Calculations on orthorhombic AlAgGe [Ama2, #40] (wavelength: 633, thickness: 10) with PBEsol, from the optical spectrum yield a plasma energy of the free electrons of 6.47 eV.
Calculations on orthorhombic Th$_2$CsTe$_6$ [Immm, #71] with vdW-DF-cx yield a density of 6.78 g/cm³, an energy above competing phases of -45 meV/atom and a states at Fermi level of 0.10 per eV per atom.
With r2SCAN+rVV10, we obtain for tetragonal BaNa$_2$O [P4/nmm, #129] a net moment of 0.0 μB per atom.
With PET-OMAD-S (machine-learned potential), we obtain for tetragonal BeLiP [P4/nmm, #129] an energy of formation of -0.6 eV per atom.
With r2SCAN with spin-orbit coupling, self-consistent, we obtain for rhombohedral IrFeF$_6$ [R$\bar{3}$, #148] a self-consistent anisotropy constant K in r2SCAN of 0.17 MJ/m³ and a self-consistent anisotropy energy per magnetic atom in r2SCAN of 0.105 meV.
Calculations on a sheet of ZnAl2S4 [R3m] (2 layers) with revPBE+D3(BJ) yield a cleavage energy of 1.2 J/m².
Calculations on the monoclinic NbTaO$_5$(010) surface [P2$_1$/m, #11] (d$_{slab}$ = 3.9 Å) with PBE yield a calculated smallest direct gap of 2.834 eV.
With r²SCAN, we obtain for rhombohedral YRbS$_2$ [R$\bar{3}$m, #166] a net moment of 0.0 μB per atom.
With MEAM (force field), we obtain for wurtzite AlN [P6$_3$mc, #186] a volume of 10 Å³ per atom. When AlN (P63mc) is measured, the volume is 10.43 Å³/atom (diffraction).
With optB88-vdW, we obtain for tetragonal MoTiN [I4$_1$md, #109] a density of states within about 0.2 eV of the Fermi level of 0.749 states/eV per atom.
Calculations on rhombohedral MgB$_2$O$_4$ [R$\bar{3}$, #148] with r²SCAN yield a net moment of 0.0 μB per atom.
Calculations on trigonal SnGaSrH [P3m1, #156] with PBE+D3 yield a volume of 22 Å³ per atom. Measurements on it find a volume of 22.59 Å³/atom (diffraction).